DFT results

According to PBEsol, the (010) facet of ZrCoSi (P2₁/m) (5.7 Å thick film) has a calculated energy gap of 0.00 eV.
In experiments on Sn (α), the band gap is 0.0 eV (0 K, direct). According to PBEsol, hcp Sn (P63/mmc) has a calculated energy gap of 0.00 eV.
Measurements on unstrained Nb5Se4 (I4/m) find a band gap of 0 eV (a metal, no gap). At the GFN1-xTB (tight binding) level, Nb₅Se₄ (I4/m) (shear strain of +1.5% between the [001] and [100] directions) shows a calculated energy gap of 0.00 eV.
When Ga0.4Al0.6N (alloy, wurtzite, P63mc) is measured, the band gap is 4.72 eV (film, 295 K, optical transmission). At the r2SCAN level, ordered Ga₀.₄Al₀.₆N (I4/mmm) (shear strain of +2.4% between the [110] and [001] directions) shows a calculated energy gap of 2.53 eV.